At the G₀W₀@r2SCAN level, Cd1 Cs1 N3 O6 (R3) shows a lowest direct QP gap from one-shot GW starting from r2SCAN of 5.69 eV and a r2SCAN-based G0W0 direct–fundamental gap difference of 0.03 eV.
At the G₀W₀@r2SCAN level, C1 F2 Sc2 (R3̄m) (start: r²SCAN) shows a lowest direct QP gap from one-shot GW starting from r2SCAN of 2.56 eV and a r2SCAN-based G0W0 direct–fundamental gap difference of 0.45 eV.
According to G₀W₀@r2SCAN, K3 O4 Ta1 (Pmn2₁) has a lowest direct QP gap from one-shot GW starting from r2SCAN of 6.33 eV and a r2SCAN-based G0W0 direct–fundamental gap difference of 0.03 eV.
At the G₀W₀@r2SCAN level, monoclinic Li₂SO₄ shows a lowest direct QP gap from one-shot GW starting from r2SCAN of 10.24 eV and a r2SCAN-based G0W0 direct–fundamental gap difference of 0.04 eV.
At the G₀W₀@r2SCAN level, Mg2 S4 Ti1 (Cmmm) (start: r²SCAN) shows a lowest direct QP gap from one-shot GW starting from r2SCAN of 1.79 eV and a r2SCAN-based G0W0 direct–fundamental gap difference of 0.00 eV.
At the G₀W₀@r2SCAN level, Al1 In2 Na1 Te4 (I222) (start: r²SCAN) shows a lowest direct QP gap from one-shot GW starting from r2SCAN of 2.13 eV and a r2SCAN-based G0W0 direct–fundamental gap difference of 0.03 eV.
According to G₀W₀@r2SCAN, O9 Ta3 Y1 (P2₁/m) has a lowest direct QP gap from one-shot GW starting from r2SCAN of 5.36 eV and a r2SCAN-based G0W0 direct–fundamental gap difference of 0.14 eV.
At the G₀W₀@r2SCAN level, Bi1 O4 Sc1 (Cmmm) (start: r²SCAN) shows a lowest direct QP gap from one-shot GW starting from r2SCAN of 1.92 eV and a r2SCAN-based G0W0 direct–fundamental gap difference of 0.00 eV.
At the G₀W₀@r2SCAN level, Cd2P2Se6 (R-3) (start: r²SCAN) shows a lowest direct QP gap from one-shot GW starting from r2SCAN of 2.67 eV and a r2SCAN-based G0W0 direct–fundamental gap difference of 0.28 eV.
According to G₀W₀@r2SCAN, Cl2 Ge2 S1 (Cmcm) (start: r²SCAN) has a lowest direct QP gap from one-shot GW starting from r2SCAN of 1.77 eV and a r2SCAN-based G0W0 direct–fundamental gap difference of 0.07 eV.
According to G₀W₀@r2SCAN, Ca1 Mg2 N2 (P3̄m1) (start: r²SCAN) has a lowest direct QP gap from one-shot GW starting from r2SCAN of 3.77 eV and a r2SCAN-based G0W0 direct–fundamental gap difference of 0.00 eV. In the lab, Ca1 Mg2 N2 (P-3m1) shows a band gap of 3.25 eV (powder, optical reflectance).
At the G₀W₀@r2SCAN level, ZnBe2CrN4 (Pmn21) shows a lowest direct QP gap from one-shot GW starting from r2SCAN of 2.64 eV and a r2SCAN-based G0W0 direct–fundamental gap difference of 0.14 eV.